crystal, space group, system, theory, remark, result, experimental value
AlAs, -, "(111) biaxial strain, ε = +1.6%", PBEsol, -, minimum optical phonon frequency ω_min at the Γ point (imaginary modes negative) 342.5 cm^-1; mean κ_lat (T = 300 K) 69.58 W/mK; κ_L perpendicular to c at 300 K 69.31 W/mK; lattice contribution to the c-axis thermal conductivity at 300 K 70.13 W/mK; direction-averaged lattice contribution to the thermal conductivity at 300 K with every element isotopically pure 69.58 W/mK, "unstrained AlAs (F-43m): thermal conductivity 0.8 W/(cm K) (300 K), thermal conductivity 84 W/(m K) (bulk, approximate value); unstrained AlAs (sphalerite, F-43m): thermal conductivity 84 W/(m K) (300 K)"
CaTaN2, R-3m, -, "a learned potential, quasi-harmonic to first order, on a structure that the potential relaxed and DFT didn't", -, MLIP-predicted c-axis CTE at 300 K 9.0 10⁻⁶/K, -
gallium-doped Si–10% Ge alloy grown at 900 °C with a dopant concentration of 10^20.22 cm⁻³, -, -, VASP (PBEsol with hybrid band edges), -, log₁₀ of the free-hole density n_h in cm⁻³ 20.22; solid solubility as log10(atoms/cm³) 19.64; chemical-potential supersaturation 0.289 eV, -
SrAl2Si2, P-3m1, -, PBEsol, -, a-axis length 4.175 Å; c 7.323 Å; D_calc 2.970 g/cc; mean nearest-neighbour distance 2.642 Å, "a = 4.19, c = 7.429 Å (trigonal CaAl2Si2-type, powder XRD)"
CsAgF6, R-3, -, r²SCAN+rVV10, -, formation energy from the elements -1.57 eV per atom, -
K4HCl3, Pm-3m, -, PBEsol, -, electron band mass 0.96 m₀, -
BaCu2O2, I4/mmm, -, PBEsol, without LO-TO splitting, ω_max(Γ) 392 cm^-1, -
Mg8Si3Ge, Pm-3m, -, LDA, -, Voigt–Reuss–Hill shear modulus 45.71 GPa; E_Hill 108.9 GPa; frequency of the highest optical mode at Γ in the computed cell 332.7 cm^-1; ΔH_mix relative to Mg2Si (Fm-3m) and Mg2Ge (Fm-3m) -0.076 meV per atom; ν (Hill average) 0.191; polycrystalline longitudinal elastic wave velocity v_l 7.121 km/s, -
MnZnSb, P21/m, -, r²SCAN+rVV10, -, net spin moment 0.00 μB/atom, -
NaMgAs, P4/nmm, "biaxially strained by +2% in the (001) plane, cell otherwise fixed", PBEsol, -, electron band mass 0.10 m₀, -
stishovite (SiO2), -, pressurized to 7.5 GPa, PBEsol, -, cell volume per atom 7.7 A^3/atom, SiO2 (P42/mnm) at ambient pressure: volume 7.77 Å³/atom (diffraction)
AgTiTe2, P-3m1, -, optB86b-vdW, -, formation energy from the elements -0.38 eV per atom, -
ZrRuTe, F-43m, temperature: 300, Boltzmann equation in r²SCAN, -, lattice thermal conductivity (κ_xx + κ_yy + κ_zz)/3 at 300 K in r2SCAN 18.4 W/mK, -
tetragonal Sr2CoWO6, -, -, r2SCAN, -, calculated E_gap 0.83 eV, -
Sc3Nb2Ni15, R-3m, -, PBE, -, net spin moment 0.00 μB/atom, -
CaZnSi, F-43m, -, HSE06, -, net spin moment 0.00 μB/atom, -